First-principles data

With DFT-PBEsol, we obtain for BaGa2Se4 (I4/m) (remark: doubtful) a hole mass (harmonic mean over directions) of 0.659 m_e. Calculations on I41/amd In2S3(001) on Pnma Ba3GeO(010) with r2SCAN+rVV10 yield a work of separation of 1.05 J/m² and a shortest distance across of 2.10 Å. With DFT-r2SCAN, we obtain for CaScZn4 (Pmmm) a nearest neighbours (Zn–Zn) of 2.45 Å, a nearest neighbours (Sc–Zn) of 2.99 Å and a nearest neighbours (Ca–Zn) of 3.07 Å. Calculations on Si substituting for As in Zr4SnC2As (P-6m2) (1 in 4) with DFT-r2SCAN yield a lattice constant a of 3.415 Å, a lattice constant c of 13.69 Å, a mean distance from the doped site to its 6 nearest neighbours of 2.772 Å and a change in volume per atom of -0.216 %. Calculations on single-layer MoSi2N4/Ag(111) with r2SCAN+rVV10 with HSE06 band edges (remark: this method failed a lab check: a barrier's change between two contacts, against spectra) yield an electron barrier of 0.0878 eV and a hole barrier of 2.29 eV. Calculations on the LiYF4(112) (scheelite structure)/Al3Sc(111) interface with r2SCAN+rVV10 yield a spacing of 1.96 Å. Calculations on Cl on O's site in AlV3O9 (C2/c) (site 8f at 0.17 0.04 0.85) with DFT-HSE06 (remark: further charges may be stable) yield a transition level above valence band (+1/0) of 2.32 eV and a transition level below conduction band (+1/0) of 1.57 eV. With DFT-r2SCAN, we obtain for Sr2B (Cmcm) a volume of 39.6 Å³ per atom. Calculations on Au2SbI (P4/nmm) (no spin) with r2SCAN+rVV10 yield a volume of 30.9 Å³ per atom. With r2SCAN+U+rVV10, we obtain for Tl2LaMnBr8 (P-1) a magnetic moment of 0.33 μB per atom. With r2SCAN+rVV10 with HSE06 band edges, we obtain for a GeI2/PtSSe heterobilayer an electron barrier from the lower sheet into the upper of 0.274 eV. With r2SCAN+rVV10, we obtain for ZnO(10-10) covered by Li2PdO2(001) a work of separation of 0.968 J/m², a shortest distance across of 1.84 Å and an interface dipole of -1.12 eV. With r2SCAN+D3(BJ)-ATM, we obtain for Si2CN4 (Aea2) a lowest optical phonon at the zone centre (negative if imaginary) of 96.09 cm⁻¹, a mean electronic relative permittivity of 3.348 and a long-wavelength refractive index (mean over directions) of 1.830. Calculations on HfCrGe2 (Pbam) with DFT-r2SCAN yield a formation energy of -0.40 eV per atom. Calculations on BaZrN2 (P4/nmm) with r2SCAN+SOC yield a undoped Seebeck coefficient with scattering by density of states (900 K) of -749 μV/K. With r2SCAN with HSE06 band edges, we obtain for interstitial Sr in Sr(OH)2 (Pnma) (remark: further charges may be stable) a transition level above valence band (+2/+1) of 4.93 eV, a transition level below conduction band (+2/+1) of 0.99 eV, a transition level above valence band (+1/0) of 5.11 eV and a transition level below conduction band (+1/0) of 0.80 eV. Calculations on C2/m CuAl(11-2) on F-43m CdSe(110) with r2SCAN+rVV10 yield a shortest distance across of 2.40 Å and an interface dipole of -0.338 eV. With DFT-r2SCAN, we obtain for Li12As2BiP (Imm2) (-3.6% uniaxial strain along [010], other dimensions held) a mean distance to the nearest neighbour of 2.499 Å, a shortest distance from Bi to its first shell of neighbours of 2.650 Å and a longest distance from Bi to its first shell of neighbours of 2.922 Å. With DFT-HSE06, we obtain for CaPu(BO3)2 (R-3) a calculated band gap of 3.27 eV. Calculations on La2IrZn5 (Cmcm) with DFT-r2SCAN yield an absorption of a small sphere in water (400 to 700 nm) of 18 μm²/μm³ and an absorption of a small sphere in water (700 to 1350 nm) of 4.0 μm²/μm³. With GW (G₀W₀@PBE), we obtain for zirconium titanate (C2) (-3% biaxial strain in the (001) plane) a calculated band gap of 4.11 eV. In the lab, unstrained ZrTiO4 (alloy, Pbcn) shows a band gap of 3.65 eV (diffuse reflectance at room temperature). Calculations on titanium niobium oxide (P1) with DFT-r2SCAN yield an energy above hull of 5 meV/atom, a cohesive energy of 6.76 eV/atom and a density of 4.30 g/cm³. In experiments on TiNb2O7 (monoclinic, C2/m), the density is 4.34 g/cm³. With DFT-HSE06, we obtain for tetragonal rubidium hexaiodotellurate(101) (P4/mnc) (I-terminated, with RbI beneath, from the bulk band edges) a surface electron affinity of 4.10 eV. With r2SCAN+rVV10 with HSE06 band edges, we obtain for a Bi vacancy in BiSbS3 (Pnma) a transition level above valence band (+3/+1) of 0.38 eV, a transition level below conduction band (+3/+1) of 1.48 eV, a transition level above valence band (+1/-3) of 0.83 eV and a transition level below conduction band (+1/-3) of 1.02 eV.